First-principles data

CTaTi in R3m by GGA-PBE → average DOS within approximately ±0.2 eV of the Fermi level 0.698 states/eV per atom, average Fermi velocity 3.493 10⁵ m/s
stishovite (SiO2) in P42/mnm by revPBE+D3(BJ) → formation energy -2.7 eV/atom [experiment: formation enthalpy = -874.4 kJ/mol (stishovite, 298 K)]
cubic aluminum antimonide, -3% [110] uniaxial strain by revPBE+D3 → energy difference ΔE with respect to the unstrained lattice 7.109 meV/atom, stress along the uniaxial loading direction (positive for tension) -2.585 GPa
rock-salt sodium bromide, under an applied pressure of 3 GPa by HSE06@PBE → calculated band gap 5.7 eV [experiment: NaBr (Fm-3m) at ambient pressure: band gap = 7.4 eV]
NTi₂Y in P6₃/mmc, lattice fixed to that of Ti₂InN by LDA → calculated band gap 0.0 eV
wurtzite boron nitride, +0.8% biaxial strain parallel to (112̄0) by PET-OMat-S (machine-learned potential) → atomic volume 6 Å^3/atom [experiment: unstrained BN (F-43m): volume = 5.91 Å³/atom (diffraction)]
AuCl₆Rb₂Rh in Fm3̄m by r2SCAN+rVV10 → formation energy -1.3 eV/atom
KNi₄S₄ in I4/m, double counting: fixed, kelvin: 600 by PBEsol+DMFT at 600 K with a fixed double counting → percentage of magnetic-ion-derived states at the poorer edge of the DMFT gap Eg, reported as 0 if Eg is zero or set by a wide band 0.0 %